## hcp Mg [P63/mmc], -1.5% biaxial strain in the (0001) plane
PBE results
density of states within about 0.2 eV of the Fermi level: 0.424 states/eV per atom
mean Fermi velocity: 9.516 10⁵ m/s
Drude plasma energy (mean over directions): 7.778 eV
Drude plasma energy (in the basal plane): 7.427 eV
Drude plasma energy (along c): 8.437 eV
resistivity times mean free path, ρλ (mean over directions): 9.462 10⁻¹⁶ Ω m²

## Ca2TmAgTe4 [Cmmm], element: Ag
r2SCAN, harmonic results
lowest optical phonon at Γ (negative if imaginary) by r2SCAN: -16 cm⁻¹
highest phonon at Γ without the LO shift by r2SCAN: 214 cm⁻¹
lowest phonon among the waves that double the cell (negative if imaginary) by r2SCAN: -17 cm⁻¹
most imaginary phonon (negative, or 0 if there is none) by r2SCAN: -17 cm⁻¹
top of the phonon spectrum by r2SCAN: 217 cm⁻¹

## Na [Im-3m], at 4 GPa
PBEsol results
density of states within about 0.2 eV of the Fermi level: 0.389 states/eV per atom
mean Fermi velocity: 11.38 10⁵ m/s
shear modulus (Hill average): 4.88 GPa
Young's modulus (Hill average): 13.58 GPa
elastic constant C11: 22.79 GPa
elastic constant C12: 19.93 GPa
lab value: Na (Im-3m) at ambient pressure: shear modulus 1.7 GPa (295 K, acoustic), C12 6.1 GPa (single crystal, 300 K); Na (bcc, Im-3m) at ambient pressure: Young's modulus 6.79 GPa, C11 7.69 GPa (single crystal, 299 K, adiabatic)

## Sc2NiAs [Amm2], (111) slab, no spin
r2SCAN results
surface energy: 1.20 J/m²

## rutile SnO2 [P4_2/mnm]
PBE+D3(BJ) results
theoretical band gap: 0.79 eV
lab value: band gap 3.5 eV (n-type electrode)

## NaMnF4 [P2/c]
r2SCAN results
energy above competing phases: 16 meV/atom

## In2AlBr6 [P-4]
r2SCAN+rVV10 results
density: 3.99 g/cm³
energy above competing phases: 25 meV/atom
cohesive energy: 3.02 eV/atom

## AgCo3CrS5 [R3m]
r2SCAN results
largest atomic moment: 2.74 μB
magnetisation: 0.00 T
lead of parallel spins over the best other order: -123 meV per magnetic atom